{"compound": "orthorhombic InS", "space_group": "Pnnm", "experiment": "formation enthalpy = -138.1 kJ/mol (298.15 K)", "method": "r²SCAN+rVV10", "formation energy per atom [eV/atom]": -0.7}
{"compound": "alpha-chromic oxide", "experiment": "density = 5.2 g/cm³ (hexagonal, listed as specific gravity), cohesive energy = 2680.4 kJ/mol (standard enthalpy of atomisation at 298 K)", "method": "DFT-PBE", "density [g/cc]": 5.19, "crystal binding energy relative to isolated atoms [eV/atom]": 5.50}
{"compound": "Cl4Cs2H2Sn", "space_group": "C2/m, monoclinic", "system": "element: Sn", "method": "r²SCAN, calibrated", "tin-119 chemical isomer shift [mm/s]": 1.38}
{"compound": "BiPbSe4Y", "space_group": "P2/m, monoclinic", "method": "derived from perturbation theory for the dielectric response (r²SCAN)", "maximum principal refractive index n_max": 3.78, "mean Born effective charge Z* of lead [e]": 5.62}
{"compound": "hexagonal dilithium peroxide", "space_group": "P63/mmc, hexagonal", "system": "at p = 3 GPa", "method": "DFT-PBEsol", "lowest ω_opt(Γ) (< 0 if imaginary) [cm^-1]": 142.2, "average lattice thermal conductivity at 300 K [W/m-K]": 7.927, "κ_lat ⊥ c at 300 K [W/m-K]": 8.804, "κph ∥ c at 300 K [W/m-K]": 6.173, "mean phonon thermal conductivity κph at 300 K, excluding phonon-isotope scattering [W/m-K]": 8.012}
{"compound": "CaSiF6 (calcium silicofluoride)", "space_group": "R-3, rhombohedral", "experiment": "CaSiF6 (tetragonal): formation enthalpy = -2824 kJ/mol (298.15 K)", "method": "PBE0", "formation energy per atom [eV/atom]": -3.7}
{"compound": "FeLi2O6Tc", "space_group": "R3, rhombohedral", "method": "r²SCAN+U", "formation energy per atom [eV/atom]": -1.8}
{"compound": "AsNiSi", "space_group": "Pbca, orthorhombic", "method": "DFT (r2SCAN)", "density [g/cc]": 6.12, "crystal binding energy relative to isolated atoms [eV/atom]": 4.30, "Fermi-level density of states [per eV per atom]": 0.107}
{"compound": "N2OZr2", "space_group": "I4/mmm, tetragonal", "method": "DFT-PBEsol", "computed energy gap [eV]": 1.5}
{"compound": "rhombohedral elemental antimony", "space_group": "R-3m, rhombohedral", "experiment": "highest zone-centre phonon = 150.1 cm⁻¹ (rhombohedral beta-antimony, Raman microscopy)", "method": "PBE+D3", "remark": "without LO-TO splitting", "highest-frequency Γ mode without LO–TO splitting [cm^-1]": 147}
{"compound": "As5Cs2S9Tl", "space_group": "P1, triclinic", "method": "DFT (r2SCAN)", "formation energy per atom [eV/atom]": -0.5}
{"compound": "B6Ti2Zr", "space_group": "R-3m, rhombohedral", "method": "DFT-PBEsol", "Voigt–Reuss–Hill shear modulus [GPa]": 252.7, "Hill-averaged Young's modulus [GPa]": 570.7, "highest Γ-point phonon frequency of the simulation cell [cm^-1]": 891.8, "enthalpy of mixing ΔH_mix from the P6/mmm end members TiB2 and ZrB2 [meV per atom]": 43.38, "Hill-averaged Poisson ratio": 0.129, "speed of sound (longitudinal, polycrystalline) [km/s]": 10.73}
{"compound": "HfO6Zr2", "space_group": "P42/nmc, tetragonal", "method": "DFT (r2SCAN)", "net spin moment [μB/atom]": 0.0}
{"compound": "CuFe2NaS4", "space_group": "Cm, monoclinic", "method": "DFT (r2SCAN)", "maximum on-site magnetic moment [μ_B]": 3.36, "magnetization [T]": 0.00, "E(lowest non-FM order) − E(FM) [meV per magnetic atom]": -426.5}
{"compound": "AlSe", "space_group": "Pnnm", "method": "r²SCAN, with polar phonons by Feynman's polaron", "Fröhlich polaron mass for holes [m0]": 1.081}
{"compound": "As2In5N3", "space_group": "I-4m2, tetragonal", "method": "PET-OMat-S (machine-learned potential)", "lowest ω_opt(Γ) (< 0 if imaginary) [cm^-1]": 37.21}
{"compound": "cubic titanium(IV) carbide", "system": "at p = 3 GPa", "method": "AM05", "remark": "without LO-TO splitting", "highest-frequency Γ mode without LO–TO splitting [cm^-1]": 557}
{"compound": "Fe11NaO17", "space_group": "R3m, rhombohedral", "method": "r²SCAN+U", "net spin moment [μB/atom]": 0.0}
{"compound": "Rh5Sr", "space_group": "P6/mmm, hexagonal", "system": "spin-restricted", "method": "DFT (r2SCAN)", "formation energy per atom [eV/atom]": 0.0}
{"compound": "LiPd4InSi", "space_group": "P4/mmm", "method": "DFT-PBEsol", "mean atomic volume [A^3/atom]": 15}
{"compound": "LiFeO2 (lithium iron dioxide)", "space_group": "P-6m2, hexagonal", "method": "r²SCAN with spin-orbit coupling in second variation", "magnetic anisotropy energy density K calculated with the r²SCAN functional [MJ/m³]": 0.53, "r2SCAN MAE per magnetic atom [meV]": 0.132, "orbital contribution μL to the moment of the most magnetic atom in r²SCAN [μ_B]": 0.013}
{"compound": "BIrLi", "space_group": "Fddd, orthorhombic", "method": "DFT-PBE", "density [g/cc]": 9.44, "crystal binding energy relative to isolated atoms [eV/atom]": 5.52, "Fermi-level density of states [per eV per atom]": 0.09}
{"compound": "YbZrOs4", "space_group": "P-3m1", "method": "DFT (r2SCAN)", "bulk elastic modulus [GPa]": 248}
{"compound": "rock-salt LuBi", "space_group": "Fm-3m", "system": "(001) surface, 9.2 Å film", "method": "vdW-DF-cx", "workfunction [eV]": 3.7}